Compound & Symmetry & Case & measured & Functional & Remark & Result \\
\hline
Bi$_2$In$_4$S$_9$ & P2$_1$/m & neutral V$_{\mathrm{In}}$, Wyckoff 2e, x = 0.14, y = 0.25, z = 0.68, indium-rich growth conditions & - & r2SCAN+rVV10 & - & unrelaxed formation energy 5.98 eV; change of net moment 1 μB \\
AgCu$_2$GeS$_4$ & I-42m & - & - & DFT-r2SCAN & - & shear modulus 23.9 GPa; Young's modulus 65.0 GPa; Poisson ratio 0.36; density 4.69 g/cm³; hydrostatic bulk modulus 78.0 GPa; universal anisotropy index 1.2 \\
FeNbO$_4$ & I4$_1$md & - & FeNbO4 (alloy, Pbcn): band gap 2.08 eV (photoelectrochemical spectral response) & DFT-r2SCAN & - & theoretical least direct gap 1.77 eV \\
TiNb$_3$O$_6$ & R-3 & - & - & Boltzmann equation in the hybrid HSE06 & - & share of the lattice thermal conductivity that is tunnelling between modes at 300 K by the Boltzmann equation in HSE06 2.56 %; ratio of the best direction's lattice thermal conductivity to the worst's at 300 K by the Boltzmann equation in HSE06 1.15; lattice thermal conductivity in its worst direction at 300 K by the Boltzmann equation in HSE06 11.98 W/(m K); mean width of the phonons, as a share of their frequency, in HSE06 at 300 K 1.1 %; mean lattice thermal conductivity in HSE06 at 300 K 12.56 W/(m K) \\
NbPtAl & P63/mmc & - & - & DFT-r2SCAN & - & shear modulus 57.7 GPa; Young's modulus 158 GPa; Poisson ratio 0.37; density 11 g/cm³; hydrostatic bulk modulus 196 GPa; universal anisotropy index 0.83 \\
SrPt$_2$As$_2$ & P2$_1$/c & - & - & DFT-r2SCAN & - & plasma frequency 2.94 eV; rms Fermi velocity 3.44 ×10⁵ m/s; resistivity times mean free path 22.1 ×10⁻¹⁶ Ω m²; lowest plasma frequency 2.05 eV; highest plasma frequency 3.80 eV; resistivity times mean free path along best axis 13.9 ×10⁻¹⁶ Ω m² \\
Ca$_3$Pd$_4$Si$_4$ & Immm & - & - & the RPA on formation and cohesion (on r2SCAN's orbitals) & - & formation energy by the RPA -0.66 eV per atom; cohesive energy by the RPA 4.01 eV per atom \\
WN(10-10) on a TaNi$_2$(112) substrate & - & - & - & r2SCAN+rVV10 & - & work of separation 3.16 J/m²; shortest distance across 1.90 Å; contact potential 1.17 eV \\
Zr$_2$VB$_4$ & Immm & under biaxial strain of -2.4% in the (001) plane & - & PET-OMAD-S (machine-learned potential) & - & lowest optical phonon at the zone centre (negative if imaginary) 203.5 cm⁻¹ \\
Lu2ZrO5 & Cmcm & - & - & DFT-r2SCAN & - & elastic constant (C44) 71.3 GPa; elastic constant (C55) 75.2 GPa; elastic constant (C66) 21.4 GPa \\
Ge$_3$Si$_3$N$_8$ & P3 & Sn$_{\mathrm{Ge}}$ (site 1 of 2), on 1 of 6 sublattice sites & - & DFT-PBEsol & - & substitution energy 1.40 eV \\
Y3WO7 & Cmcm & - & - & r2SCAN+U & - & energy above hull 15 meV/atom; density 6.50 g/cm³ \\
Sc3Ga2Al4 & C2/m & - & - & DFT-r2SCAN & - & unscreened plasma energy of free electrons 4.37 eV; least unscreened plasma energy over polarisations 3.58 eV; lowest plasmon 15.05 eV; plasmonic quality −ε1/ε2 at 633 nm 0.03; sunlight absorbed by an opaque piece 43 %; daylight through a 10 nm film 24 % \\
Sc$_2$Mg$_2$AgAu$_2$Zn & P-4m2 & - & - & DFT-r2SCAN & - & field gradient Vzz (Sc) 0.38 ×10²¹ V/m²; field gradient's asymmetry (Sc) 0.85; quadrupole coupling size (Sc) 2.03 MHz; highest NQR line (Sc) 0.401 MHz; field gradient Vzz (Mg) 0.15 ×10²¹ V/m²; field gradient's asymmetry (Mg) 0.75 \\
In$_4$AuSb$_5$ & R-3m & - & - & DFT-HSE06 & doubtful & density of states within about 0.2 eV of the Fermi level 0.443 states/eV per atom \\
In4C & P-3 & - & - & DFT-r2SCAN & - & volume 23.2 Å³/atom \\